gray tin (Sn), uniaxial [110] strain of -2.4% by GFN1-xTB (tight binding) => average volume per atom 34 Å^3/atom; vs lab value: unstrained Sn (Fd-3m): volume = 34.19 Å³/atom (diffraction)
Li2NiO3 (C2/m) by a learned potential, quasi-harmonic to first order, on a structure that the potential relaxed and DFT didn't => average linear thermal expansion coefficient at 300 K (machine-learning potential) 14.1 ppm/°C, mean linear thermal expansion coefficient from 300 to 1000 K predicted by a machine-learning potential 17.5 ppm/°C, thermodynamic Grüneisen parameter at 300 K computed with a machine-learned interatomic potential 1.40, (∂P/∂T)_V at 300 K from a machine-learned interatomic potential 5.18 MPa/K
TiRu2Al (P4/mmm) by WC => N(E) within ~0.2 eV of EF 0.594 states/eV per atom, average band velocity magnitude at EF 4.230 10⁵ m/s
RbNa(BH4)2 (R-3m), start: r²SCAN by GW (G0W0 from r2SCAN) => calculated energy gap 9.1 eV
K2RhTe2 (Immm) by r2SCAN+rVV10 (remark: the magnetic order is undecided) => total magnetic moment per atom 0.2 μB per atom
NaCu2S2 (P4_2/m) by r2SCAN+rVV10 => average volume per atom 20 Å^3/atom
NaNb2Te4 (P3m1) by r2SCAN, from the optical spectrum => plasma frequency ωp of the free electrons 1.91 eV
Fe3GeO6 (R3) by r2SCAN+rVV10 => ρ 5.65 g/cm³, energy relative to competing phases 50 meV per atom, crystal binding energy relative to isolated atoms 5.29 eV per atom
Na2HgO2 (I4/mmm), -4.5% (001) biaxial strain by PBEsol (remark: doubtful) => min. Hg–1NN distance 1.977 Å, longest Hg–X distance (X = first-shell neighbor) 1.977 Å
3R β-CuSCN (R3m), temperature: 300, bands: hse06, carriers: holes, doping: 19 by strained cells' levels (r2SCAN, without spin-orbit coupling) => valence-band deformation potential 2.7 eV
hexagonal La2O3, uniaxial [11-20] strain of -1% by PBEsol (remark: without LO-TO splitting) => ω_max(Γ) 440 cm⁻¹; vs lab value: unstrained La2O3 (P-3m1): highest zone-centre phonon = 408 cm⁻¹ (single crystal, Raman spectroscopy)
wurtzite CdTe (P6_3mc), (10-10) face, 11.8 Å slab by PBE => surface electron affinity 3.8 eV; vs lab value: CdTe (F-43m): surface electron affinity = 4.28 eV (p-type)
Mg2TaN3 (C2/c) by r²SCAN => K0 207 GPa
Na2PbF6 (P-31m) by r²SCAN => static dielectric constant κ 5
WMoGe2Si2 (P4/mmm) by MACE-MPA-0 (machine-learned potential) => K0 202 GPa
PtGeO2 (R-3m) by PBEsol => frequency of the lowest Γ-point optical mode (negative values denote imaginary frequencies) 86.00 cm⁻¹
ErSCl (Pmmn) by HSE06 (remark: 4f levels left out) => calculated minimum direct band gap 3.86 eV
MgAl2Te4 (Fd-3m) by r2SCAN+rVV10 => calculated minimum direct band gap 1.11 eV
InGaAlP3 (P3m1) by GFN1-xTB (tight binding) => K0 71 GPa
CrNiSi (Cmcm) by r²SCAN => ρ 6.44 g/cm³, energy relative to competing phases -53 meV per atom, crystal binding energy relative to isolated atoms 4.69 eV per atom, electronic density of states at the Fermi level N(EF) 0.18 per eV per atom
TbAgTe2 (P2_12_12_1) by HSE06 (remark: 4f levels left out) => calculated minimum direct band gap 1.25 eV
HfF4 (I4/mmm) by r2SCAN+rVV10 => modulus of elasticity in shear 46 GPa, E-modulus 114 GPa
α-Ta by r²SCAN => K0 203 GPa; vs lab value: bulk modulus = 196.3 GPa
Ga-I by PBEsol => average volume per atom 19 Å^3/atom; vs lab value: volume = 19.59 Å³/atom (diffraction)
CuNi2Si (Fm-3m), on the lattice of LiNi2Si by WC => total magnetic moment per atom 0.0 μB per atom
CaAs2O6 (P-31m) by r2SCAN, of the electrons alone => optical anisotropy Δn 0.170, index of refraction 1.832; vs lab value: refractive index = 1.635 (at 589 nm, greatest principal value)
GdAg2Hg4 (I4/mmm) by r²SCAN => total magnetic moment per atom 0.0 μB per atom
Mg6S5Se (P3m1) by LDA => me* 0.22 m_0
Ca3La3CoBi2 (P-62m) by r²SCAN => total magnetic moment per atom 0.1 μB per atom
zinc-blende ZnTe, under biaxial strain of -3.6% in the (001) plane, other dimensions fixed by PBEsol => calculated smallest direct gap 1.568 eV; vs lab value: unstrained ZnTe (F-43m): band gap = 2.28 eV (298 K)
CaZn2P2 (P-3m1), -0.75% biaxial strain in the (11-20) plane by GLLB-SC => harmonic average of the effective mass of holes over crystal directions 0.258 m_0
AgCaTeF (P4/nmm) by r2SCAN+rVV10 => average volume per atom 20 Å^3/atom